K3Ag2NiCl8 (P-3m1); r2SCAN+U+rVV10; volume: 26.2 Å³ per atom
Y₄Fe₄Co₁₂B₃C (P6̄m2, hexagonal); r²SCAN; volume: 12.5 Å³ per atom
La₂Zn₃Al (Imm2, orthorhombic); r²SCAN; volume: 24.2 Å³ per atom
SbBSe (R3̄m, rhombohedral); LDA; volume: 18.3 Å³ per atom
wurtsalt ZnZrN₂; PBEsol; volume: 12.1 Å³ per atom
La₂Ni₄PdAs₃ (P4̄m2, tetragonal); r²SCAN; volume: 17.0 Å³ per atom
In₂Ga₄Sn (Cmmm, orthorhombic); r²SCAN; volume: 22.0 Å³ per atom
Ag₂InGaSeTe₃ (P1, triclinic), 67% unlike-species pairs, P1 ordering; MACE-MPA-0 (machine-learned potential); volume: 31.8 Å³ per atom
BaOs4Sb12 (Im-3); r²SCAN; volume: 24.4 Å³ per atom
ZrPo (P63/mmc); PET-MAD-S 1.6 (machine-learned potential); volume: 26.7 Å³ per atom [observed: volume = 24.30 Å³/atom (diffraction)]
Fe₂CoNiPd₄P₄ (I4̄2m, tetragonal); optB88-vdW; volume: 12.9 Å³ per atom
Y₂Sc₅Zr (Pbam, orthorhombic); r²SCAN; volume: 26.7 Å³ per atom
C₈H₁₄O₄ (P1, triclinic), P = 0.5 GPa; PET-OMAD-S+D3(BJ) (machine-learned potential); volume: 7.6 Å³ per atom [observed: C8H14O4 (P1) at ambient pressure: volume = 8.53 Å³/atom (296 K, diffraction)]
Ti4Ir2Co4NiPtAl4 (I-42m); PBEsol; volume: 13.0 Å³ per atom
Mg₃V₅O₈ (P4₂/mmc, tetragonal); r2SCAN+U; volume: 9.8 Å³ per atom
GdNi2P2 (I4/mmm), +1.6% uniaxial strain along [100]; PBEsol; volume: 13.9 Å³ per atom
In4GaSb5 (I-4); r²SCAN; volume: 33.8 Å³ per atom
stannite-type copper zinc germanium selenide, uniaxial [100] strain of -1.2%; PBEsol0; volume: 21.2 Å³ per atom [observed: unstrained Cu2ZnGeSe4 (I-42m): volume = 21.73 Å³/atom (diffraction)]
SrMg₃O₄ (Pm3̄m, cubic); MACE-MPA-0 (machine-learned potential); volume: 12.2 Å³ per atom
CsRbSr2Bi2 (P4mm); HSE06; volume: 49.6 Å³ per atom
YCuO3 (R-3c), -0.8% biaxial strain in the (0001) plane; HSE12s; volume: 10.4 Å³ per atom
SnGe₃Si₁₀ (R3m, rhombohedral); r²SCAN; volume: 21.5 Å³ per atom
Mn₂P₃O₁₀ (P2₁/m, monoclinic); r2SCAN+U; volume: 11.9 Å³ per atom
Ba(N₃)F (P4/nmm, tetragonal); HSE06; volume: 16.9 Å³ per atom
MgSc₂Rh (P4mm, tetragonal), P = 6 GPa; HISS; volume: 18.5 Å³ per atom
Co₂Mn₃O₈ (Pmn2₁, orthorhombic); HSE06; volume: 10.1 Å³ per atom [observed: volume = 10.16 Å³/atom (diffraction)]
CaMg₁₄Al (Amm2, orthorhombic); r²SCAN; volume: 23.1 Å³ per atom
Ag₃GeS₄ (Pmn2₁, orthorhombic), uniaxial [001] strain of -1%; r²SCAN; volume: 22.2 Å³ per atom
Fr₂CsBiH₂F₄ (I4/mmm, tetragonal); HSE06; volume: 26.4 Å³ per atom
CsGeTaS₅ (P1̄, triclinic); r²SCAN; volume: 27.5 Å³ per atom
La₂Rh (R3̄m, rhombohedral), under biaxial strain of -0.8% in the (0001) plane; LDA (remark: doubtful: it relaxed to a cell whose proportions differ from the given one's by over 8%); volume: 28.1 Å³ per atom
Sc₂ZnN (P4/nmm, tetragonal); r²SCAN; volume: 15.1 Å³ per atom